{"compound": "LaNi₂Au", "space_group": "Pmma, orthorhombic", "method": "r2SCAN", "E_above_hull [meV/atom]": 0.0, "E_coh [eV atom⁻¹]": 4.67, "D(E_F) [per eV per atom]": 0.48, "γ_band [mJ/(mol K²)]": 4.56, "density [g cm⁻³]": 10.55, "formation energy E_f calculated with spin–orbit coupling (SOC) [eV atom⁻¹]": -0.513}
{"compound": "CoPt", "space_group": "Cm", "method": "r2SCAN", "E_above_hull [meV/atom]": 49, "E_coh [eV atom⁻¹]": 5.29, "D(E_F) [per eV per atom]": 0.71, "γ_band [mJ/(mol K²)]": 3.34, "density [g cm⁻³]": 15.83, "formation energy E_f calculated with spin–orbit coupling (SOC) [eV atom⁻¹]": -0.078, "lab value": "CoPt (P4/mmm): density = 15.7 g/cm³ (permanent-magnet alloy, 76.7 wt% Pt), formation enthalpy = -25 kJ/mol, or -0.13 eV/atom (thermochemical compilation)"}
{"compound": "La2YCoBi", "space_group": "P4/mmm", "method": "r2SCAN+rVV10", "E_above_hull [meV/atom]": 91, "E_coh [eV atom⁻¹]": 4.57, "D(E_F) [per eV per atom]": 0.77, "γ_band [mJ/(mol K²)]": 9.05, "density [g cm⁻³]": 7.44, "formation energy E_f calculated with spin–orbit coupling (SOC) [eV atom⁻¹]": -0.487}
{"compound": "ScNbGe", "space_group": "P4/nmm, tetragonal", "method": "r2SCAN", "E_above_hull [meV/atom]": 0.0, "E_coh [eV atom⁻¹]": 5.50, "D(E_F) [per eV per atom]": 0.45, "γ_band [mJ/(mol K²)]": 3.18, "density [g cm⁻³]": 6.13}
{"compound": "WMo3", "space_group": "Cmmm", "method": "r2SCAN", "E_above_hull [meV/atom]": 6, "E_coh [eV atom⁻¹]": 6.21, "D(E_F) [per eV per atom]": 0.51, "γ_band [mJ/(mol K²)]": 4.80, "density [g cm⁻³]": 12.46, "formation energy E_f calculated with spin–orbit coupling (SOC) [eV atom⁻¹]": 0.006}
{"compound": "ZrPdPt", "space_group": "Cmcm", "method": "r2SCAN", "E_above_hull [meV/atom]": 43, "E_coh [eV atom⁻¹]": 6.15, "D(E_F) [per eV per atom]": 0.51, "γ_band [mJ/(mol K²)]": 3.63, "density [g cm⁻³]": 12.45, "formation energy E_f calculated with spin–orbit coupling (SOC) [eV atom⁻¹]": -0.979}
{"compound": "LaAuGe", "space_group": "P63mc", "method": "r2SCAN", "E_above_hull [meV/atom]": 0.0, "E_coh [eV atom⁻¹]": 4.72, "D(E_F) [per eV per atom]": 0.19, "γ_band [mJ/(mol K²)]": 1.35, "density [g cm⁻³]": 9.46, "formation energy E_f calculated with spin–orbit coupling (SOC) [eV atom⁻¹]": -0.997}
{"compound": "TmRuGe", "space_group": "Pnma, orthorhombic", "method": "r2SCAN", "E_above_hull [meV/atom]": 0.0, "D(E_F) [per eV per atom]": 0.74, "γ_band [mJ/(mol K²)]": 5.25, "density [g cm⁻³]": 10.53}
{"compound": "Ta₅GaB₂", "space_group": "I4/mcm, tetragonal", "method": "r2SCAN", "E_above_hull [meV/atom]": 19, "E_coh [eV atom⁻¹]": 7.45, "D(E_F) [per eV per atom]": 0.41, "γ_band [mJ/(mol K²)]": 7.68, "density [g cm⁻³]": 14.5, "formation energy E_f calculated with spin–orbit coupling (SOC) [eV atom⁻¹]": -0.578}
{"compound": "ZrCo6Ge6", "space_group": "P6/mmm", "method": "r2SCAN", "E_above_hull [meV/atom]": 60, "E_coh [eV atom⁻¹]": 4.59, "D(E_F) [per eV per atom]": 0.52, "γ_band [mJ/(mol K²)]": 16.0, "density [g cm⁻³]": 8.72, "lab value": "density = 8.45 g/cm³"}
{"compound": "Rb2PaWO6", "space_group": "Fm-3m", "method": "r2SCAN", "E_above_hull [meV/atom]": 88, "E_coh [eV atom⁻¹]": 6.04, "D(E_F) [per eV per atom]": 0.45, "γ_band [mJ/(mol K²)]": 10.7, "density [g cm⁻³]": 7.73, "formation energy E_f calculated with spin–orbit coupling (SOC) [eV atom⁻¹]": -2.755}
{"compound": "Sr₂Au₄In₃Sn", "space_group": "P-4m2, tetragonal", "method": "r2SCAN", "E_above_hull [meV/atom]": 35, "E_coh [eV atom⁻¹]": 3.38, "D(E_F) [per eV per atom]": 0.39, "γ_band [mJ/(mol K²)]": 9.3, "density [g cm⁻³]": 9.43, "formation energy E_f calculated with spin–orbit coupling (SOC) [eV atom⁻¹]": -0.614}
{"compound": "CsTl₂Sb", "space_group": "Cmcm, orthorhombic", "method": "r2SCAN+rVV10", "E_above_hull [meV/atom]": 0.0, "E_coh [eV atom⁻¹]": 2.39, "D(E_F) [per eV per atom]": 0.11, "γ_band [mJ/(mol K²)]": 1.04, "density [g cm⁻³]": 7.44, "formation energy E_f calculated with spin–orbit coupling (SOC) [eV atom⁻¹]": -0.314}
{"compound": "Mo₁₅S₁₉", "space_group": "P6₃/m, hexagonal", "method": "r2SCAN", "E_above_hull [meV/atom]": 73, "E_coh [eV atom⁻¹]": 4.88, "D(E_F) [per eV per atom]": 0.52, "γ_band [mJ/(mol K²)]": 42.2, "density [g cm⁻³]": 4.81}
{"compound": "Pt₆Zn₂B", "space_group": "Fm-3m, cubic", "method": "r2SCAN", "E_above_hull [meV/atom]": 0.0, "E_coh [eV atom⁻¹]": 5.22, "D(E_F) [per eV per atom]": 0.50, "γ_band [mJ/(mol K²)]": 10.53, "density [g cm⁻³]": 16.89, "formation energy E_f calculated with spin–orbit coupling (SOC) [eV atom⁻¹]": -0.379}
{"compound": "LaYAg₃", "space_group": "Cmcm, orthorhombic", "method": "r2SCAN", "E_above_hull [meV/atom]": 27, "E_coh [eV atom⁻¹]": 3.61, "D(E_F) [per eV per atom]": 0.90, "γ_band [mJ/(mol K²)]": 10.60, "density [g cm⁻³]": 7.39}